First-principles data

With r2SCAN, we obtain for Ag2Au (Immm) a mean ε2 over 800–2500 nm (interband only, no Drude term) of 18.

Calculations on ordered As2Te1.5S1.5 (Pmc2_1, orthorhombic) with HSE06+D3 yield an E_form of 0.0 eV/atom.

With rVV10, we obtain for TeAsI (P3m1) (remark: without LO-TO splitting) a top zone-centre optical mode of 200 cm-1.

With r2SCAN+rVV10 with HSE06 band edges, we obtain for a bilayer with SnSe2 on top of MoTe2 (remark: unreliable, as it has next to no gap) a band offset CBM(SnSe2) − CBM(MoTe2) of -1.15 eV.

With r2SCAN with HSE06 band edges, we obtain for interstitial Li (Li_i) in indium trifluoride (R-3c, rhombohedral) (remark: further charges may be stable) an unpaired electron count at charge +1 of 0.00 and an unpaired electron count at charge 0 of 1.

With r2SCAN, we obtain for CrFe7Al4 (P-3m1, trigonal) a maximum ρλ over the transport axes of 65.4 ×10⁻¹⁶ Ω m².

Calculations on Fm-3m TiN(100) on P2/c YTaO4(010) with r2SCAN+rVV10 (remark: this method failed a lab check: work of separation) yield a work per unit area to separate the interface into two free surfaces of 0.705 J/m^2.

With r2SCAN+DMFT at 600 K with a fixed double counting, we obtain for NbVN2 (P6_3/mmc, hexagonal) (double counting: fixed, bands: r2scan, kelvin: 600) a magnetic-ion character at the poorer band edge in DMFT, set to 0 if gapless or if a wide band determines the gap of 0.00 %.

With r2SCAN, we obtain for Mg3Ga2O4 (C2/m, monoclinic) a magnetic moment of 0.0 μ_B/atom.

With PBEsol, we obtain for wurtzite ZnS (P63mc) (+6.75% shear strain between [1-100] and [0001]) (remark: without LO-TO splitting) a top zone-centre optical mode of 337 cm-1. As measured, unstrained ZnS (F-43m) has a highest zone-centre phonon of 277 cm⁻¹ (Raman scattering at room temperature).

With LDA (VWN), we obtain for BeHgCd2S4 (R3m, rhombohedral) a calculated Eg (direct) of 0.551 eV.

Calculations on Rb2ZnH4 (Pnma, orthorhombic) with r2SCAN yield a single-crystal elastic constant C11 of 27.8 GPa, a single-crystal elastic constant C12 of 10.0 GPa, a single-crystal elastic constant C13 of 11.2 GPa, a single-crystal elastic constant C22 of 33.9 GPa, a single-crystal elastic constant C23 of 9.0 GPa and a single-crystal elastic constant C33 of 31.5 GPa.

Calculations on HfVI6 (P-31m) with r2SCAN (remark: not the ground state) yield an effective mass of electrons of 0.79 m₀.

With r2SCAN, we obtain for orthorhombic copper zinc silicon selenide an optical dielectric constant of 8.03, a lattice contribution to the static dielectric constant of 2.08, a n of 2.83, a refractive index anisotropy (Δn) of 0.102, a sub-gap reflectivity R of 0.229 and an optical polarizability of 28.3 Å³ per formula unit.

Calculations on Cs3Au2Br (P4/mmm) with r2SCAN yield a hole effective mass in the ab plane of 0.43 m₀ and a hole effective mass along the c axis of 0.71 m₀.

With r2SCAN, we obtain for Ta2WRu5B2 (P4/mbm, tetragonal) a Ta 5d PDOS at EF (states/eV/Ta atom) of 0.34, a W 5d PDOS at EF (states/eV/W atom) of 0.65, a Ru 4d PDOS at EF (states/eV/Ru atom) of 0.17 and a B 2p PDOS at EF (states/eV/B atom) of 0.021.

With HSE06, we obtain for olivine cadmium orthogermanate a calculated Eg^dir of 2.81 eV and a calculated band gap in the presence of spin-orbit coupling of 2.81 eV. As measured, it has a band gap of 3.15 eV (powder, photoelectrolysis spectra).

Calculations on LuGa2 (P6/mmm, hexagonal) with HSE06 yield an atomic volume of 19 Å^3/atom.

Calculations on Ca2Au3Zn4Sn (P-4m2, tetragonal) with r2SCAN yield a D(EF) with spin-orbit interaction of 0.41 per eV per atom.

Calculations on V3WRu2 (Cmmm, orthorhombic) with r2SCAN yield an unscreened free-electron (Drude) plasma energy of 3.92 eV, an unscreened plasma energy (minimum over polarisation directions) of 3.79 eV, a lowest bulk plasmon energy of 11.53 eV, a fraction of incident sunlight absorbed by an opaque specimen of 34 %, a visible transmittance T_vis at a film thickness of 10 nm of 11 % and a spectral width of the hyperbolic regime of 0.00 eV.

Calculations on Mg3Pt (P6_3cm, hexagonal) with r2SCAN yield an interband contribution to ε2 at 3 eV of 6.2 and an interband contribution to ε2 at 5 eV of 3.5.

With r2SCAN with spin–orbit coupling, we obtain for holes in HfZrO4 (P21) a thermopower at 600 K for a doping level of 1e+18 cm⁻³ of 766 μV K⁻¹, a thermopower at 600 K for a doping level of 1e+19 cm⁻³ of 568 μV K⁻¹, a thermopower at 600 K for a doping level of 1e+20 cm⁻³ of 373 μV K⁻¹ and a thermopower at 600 K for a doping level of 1e+21 cm⁻³ of 197 μV K⁻¹.

Calculations on amorphous 33.3In2O3–66.7ZnO (mol%) with r2SCAN (remark: a learned potential made the glass) yield a DC dielectric constant of 15.1.

Calculations on LiCuGa2S4 (I-4, tetragonal) with r2SCAN with spin–orbit coupling yield a spin-splitting energy ΔE (VB) of 0.00 meV and a conduction-band spin splitting Δc of 0.00 meV.

Calculations on the Ca2N–6H-SiC(0001) interface with r2SCAN yield a specific interface energy γi of 1.56 J/m^2.

With HSE06, we obtain for Zr on Bi's site in BiPS4 (Ibca) (site 8e at 0 0.25 0.11) (remark: further charges may be stable) an E(1+/0) - E_VBM of 2.19 eV and an E_CBM - E(1+/0) of 0.10 eV.

Calculations on the (010) surface of Pd4Ni2Ge2Si (Amm2, orthorhombic) (film thickness 10.9 Å) with HSE06 (remark: doubtful: it includes the strain energy of another functional's geometry) yield an E_surf of 1.7 J/m^2.

Calculations on La3Ag7Si4 (C2/m) with r2SCAN yield an unscreened free-electron (Drude) plasma energy of 2.68 eV, an unscreened plasma energy (minimum over polarisation directions) of 2.04 eV, a lowest bulk plasmon energy of 12.76 eV, a fraction of incident sunlight absorbed by an opaque specimen of 46 %, a visible transmittance T_vis at a film thickness of 10 nm of 25 % and a spectral width of the hyperbolic regime of 0.00 eV.

With r2SCAN, we obtain for Sc2Zn2O5 (P-3m1, trigonal) an effective mass of electrons of 0.48 m₀.

Calculations on Ca3SeC3 (P-6m2, hexagonal) (-2.25% uniaxial strain parallel to [0001]) with WC yield a calculated band gap Eg of 1.1 eV.

With r2SCAN+rVV10, we obtain for RaP3 (P2_1/c, monoclinic) a ΔE_hull of 0.0 meV/atom, a cohesive energy per atom of 3.86 eV/atom, a density of 5.04 g/cc and an energy of formation including the spin-orbit interaction of -0.782 eV/atom.

With r2SCAN+rVV10, we obtain for LaAuSb (P6_3/mmc, hexagonal) an αa (300 K) of 10.7 ppm/°C, a coefficient of linear thermal expansion (CLTE) parallel to b at room temperature of 10.7 ppm/°C and a coefficient of thermal expansion (CTE) in the c direction at room temperature of 17.0 ppm/°C.